Computed values

La₃PbTe₄ in Pm3̄m / DFT-PBEsol / mean linear thermal expansion coefficient at 300 K 12.95 10⁻⁶/K / mean Grüneisen parameter at 300 K 1.741 / heat capacity at constant pressure at 300 K 203.36 J/(mol K) / entropy at 298.15 K 389.60 J/(mol K)
YZrB₄ in Pmmm / PET-OMAD-S (machine-learned potential) / mean linear thermal expansion coefficient at 300 K 6.406 10⁻⁶/K / mean Grüneisen parameter at 300 K 1.425 / heat capacity at constant pressure at 300 K 102.66 J/(mol K) / entropy at 298.15 K 80.82 J/(mol K)
ordered GaSb₀.₂₅P₀.₇₅ in P4̄3m / DFT-PBEsol / mean linear thermal expansion coefficient at 300 K 5.652 10⁻⁶/K / mean Grüneisen parameter at 300 K 0.739 / heat capacity at constant pressure at 300 K 45.12 J/(mol K) / entropy at 298.15 K 59.18 J/(mol K)
B2 RhAl / PET-OMAD-S (machine-learned potential) / mean linear thermal expansion coefficient at 300 K 9.497 10⁻⁶/K / mean Grüneisen parameter at 300 K 1.915 / heat capacity at constant pressure at 300 K 45.40 J/(mol K) / entropy at 298.15 K 51.02 J/(mol K)
rock salt MgSe / DFT-PBEsol / mean linear thermal expansion coefficient at 300 K 16.77 10⁻⁶/K / mean Grüneisen parameter at 300 K 1.708 / heat capacity at constant pressure at 300 K 48.24 J/(mol K) / entropy at 298.15 K 65.96 J/(mol K); vs measured: heat capacity = 47.98 J/(mol K) (rock salt, 298 K), standard entropy = 62.76 J/(mol K) (rock salt, 298 K)
OsAl in Pm3̄m / DFT-PBEsol / mean linear thermal expansion coefficient at 300 K 7.197 10⁻⁶/K / mean Grüneisen parameter at 300 K 1.976 / heat capacity at constant pressure at 300 K 45.82 J/(mol K) / entropy at 298.15 K 55.44 J/(mol K)
NaScS₂ in R3̄m / PET-OMAD-S (machine-learned potential) / mean linear thermal expansion coefficient at 300 K 17.13 10⁻⁶/K / mean Grüneisen parameter at 300 K 1.383 / heat capacity at constant pressure at 300 K 93.48 J/(mol K) / entropy at 298.15 K 111.88 J/(mol K)
c-BP / DFT-PBEsol / mean linear thermal expansion coefficient at 300 K 2.841 10⁻⁶/K / mean Grüneisen parameter at 300 K 0.685 / heat capacity at constant pressure at 300 K 29.36 J/(mol K) / entropy at 298.15 K 19.956 J/(mol K); vs measured: linear thermal expansion coefficient = 3.65 10⁻⁶/K (zincblende), heat capacity = 29.6 J/(mol K) (300 K), standard entropy = 26.8 J/(mol K) (zincblende, 298.15 K)
ScNi in Pm3̄m / PET-OMAD-S (machine-learned potential) / mean linear thermal expansion coefficient at 300 K 12.90 10⁻⁶/K / mean Grüneisen parameter at 300 K 1.662 / heat capacity at constant pressure at 300 K 48.10 J/(mol K) / entropy at 298.15 K 68.34 J/(mol K)
MgTe in Cmc21 / DFT-PBEsol / mean linear thermal expansion coefficient at 300 K 2.685 10⁻⁶/K / mean Grüneisen parameter at 300 K 0.252 / heat capacity at constant pressure at 300 K 47.00 J/(mol K) / entropy at 298.15 K 78.42 J/(mol K); vs measured: MgTe (phase not stated): standard entropy = 74.5 J/(mol K) (298 K)
LiAgIn₂Te₄ in I4̄ / DFT-PBEsol / mean linear thermal expansion coefficient at 300 K 6.656 10⁻⁶/K / mean Grüneisen parameter at 300 K 0.552 / heat capacity at constant pressure at 300 K 191.60 J/(mol K) / entropy at 298.15 K 355.04 J/(mol K)
rock-salt NaCl in Fm-3m / DFT-PBE / mean linear thermal expansion coefficient at 300 K 39.96 10⁻⁶/K / mean Grüneisen parameter at 300 K 1.681 / heat capacity at constant pressure at 300 K 50.90 J/(mol K) / entropy at 298.15 K 73.68 J/(mol K); vs measured: linear thermal expansion coefficient = 40 10⁻⁶/K (halite, 273 to 373 K), Grüneisen parameter = 1.57 (high-temperature limit, thermal expansion data), heat capacity = 50.5 J/(mol K) (298.15 K, evaluated compilation), standard entropy = 17.2 cal/(mol K) (298 K, heat capacity integration)
body-centered cubic W / PET-OMAD-S (machine-learned potential) / mean linear thermal expansion coefficient at 300 K 5.204 10⁻⁶/K / mean Grüneisen parameter at 300 K 1.829 / heat capacity at constant pressure at 300 K 24.00 J/(mol K) / entropy at 298.15 K 33.84 J/(mol K); vs measured: linear thermal expansion coefficient = 4.6 10⁻⁶/K (bcc, 300 K), Grüneisen parameter = 1.62 (bcc, 298 K, from expansion, compressibility and heat capacity), heat capacity = 24.3 J/(mol K) (bcc, 298.15 K), standard entropy = 7.83 cal/(mol K) (298 K, low-temperature calorimetry)
rock salt CaTe / PET-OMAD-S (machine-learned potential) / mean linear thermal expansion coefficient at 300 K 13.72 10⁻⁶/K / mean Grüneisen parameter at 300 K 1.308 / heat capacity at constant pressure at 300 K 49.00 J/(mol K) / entropy at 298.15 K 80.66 J/(mol K); vs measured: standard entropy = 80.8 J/(mol K) (B1, 298.15 K)
CaAg3 in Pm-3m / DFT-PBEsol / mean linear thermal expansion coefficient at 300 K 29.25 10⁻⁶/K / mean Grüneisen parameter at 300 K 2.897 / heat capacity at constant pressure at 300 K 105.72 J/(mol K) / entropy at 298.15 K 184.60 J/(mol K)
cubic InP in F4̄3m / DFT-PBEsol / mean linear thermal expansion coefficient at 300 K 4.428 10⁻⁶/K / mean Grüneisen parameter at 300 K 0.603 / heat capacity at constant pressure at 300 K 45.30 J/(mol K) / entropy at 298.15 K 64.44 J/(mol K); vs measured: linear thermal expansion coefficient = 4.5 10⁻⁶/K (zincblende, 298 K), Grüneisen parameter = 0.6 (high-temperature value, thermal expansion), heat capacity = 45.4 J/(mol K) (sphalerite, 298.2 K), standard entropy = 59.8 J/(mol K) (298.15 K, evaluated compilation)